First-principles data

CuMgScTe3 [P21/m] by r²SCAN+rVV10 -> unsigned quadrupole coupling constant (QCC) of Mg 2.43 MHz, highest-frequency Mg NQR line 0.654 MHz, V_zz at the Sc nucleus 0.59 ×10²¹ V/m², η_Q(Sc) 0.53, unsigned quadrupole coupling constant (QCC) of Sc 3.13 MHz, highest-frequency Sc NQR line 0.650 MHz
W₂BiCuO₈ [P1], under biaxial strain of +0.5% in the (001) plane by HSE06 -> theoretical min. direct gap 2.394 eV; vs experiment: unstrained W2BiCuO8 (P1): smallest direct gap 1.91 eV (powder, UV-visible absorption)